HfN (cubic, Fm-3m, 8 atoms per cell, powder) | experimental | cell volume V 92 Å³
NaCoC5O2N8H3 (C2/c, 160 atoms per cell, 293 K, diffraction) | experimental | cell volume V 1930 Å³
Fe3O4 (magnetite, Fd-3m, Z = 8) | experimental | cell volume V 591 Å³
CsDy2Cu3S5 (Cmcm, Z = 4, diffraction) | experimental | cell volume V 948 Å³
SiC (4H, P63mc, Z = 4) | experimental | cell volume V 83 Å³
TaBr5 (C2/m, 72 atoms per cell, 293 K, diffraction) | experimental | cell volume V 2260 Å³
C8H6Br2Cl2CuN4 (P21/c, 46 atoms per cell, 130 K, diffraction) | experimental | cell volume V 621 Å³
AlAs (zincblende, F-43m, Z = 4, approximate) | experimental | cell volume V 180 Å³
SrCuSb (P63/mmc, Z = 2, 295 K, powder XRD) | experimental | cell volume V 155 Å³
Na4Si23 (Pm-3n, Z = 2, 200 K, diffraction) | experimental | cell volume V 1060 Å³
YB2 (P6/mmm, 3 atoms per cell, polycrystal, X-ray diffraction) | experimental | cell volume V 36 Å³
Gd2Ti2O7 (Fd-3m, Z = 8) | experimental | cell volume V 1050 Å³
NbAl3 (I4/mmm, Z = 2) | experimental | cell volume V 128 Å³
SmClO (P4/nmm, 6 atoms per cell, powder X-ray diffraction) | experimental | cell volume V 107 Å³
LiTi2P3O12 (R-3c, hexagonal axes, 108 atoms per cell, diffraction) | experimental | cell volume V 1310 Å³
LaClO (P4/nmm, 6 atoms per cell, diffraction) | experimental | cell volume V 117 Å³